Values from experiment

| formula | cell volume [Å³], experimental |
|---|---|
| Fe2TeO6 (P42/mnm, 18 atoms per cell, powder, diffraction) | 192.2 |
| ThOs2 (MgCu2 type, Fd-3m, Z = 8) | 457.2 |
| HoAu2 (I4/mmm, Z = 2, diffraction) | 120.9 |
| Er4FeGa12 (Im-3m, Z = 2) | 608.1 |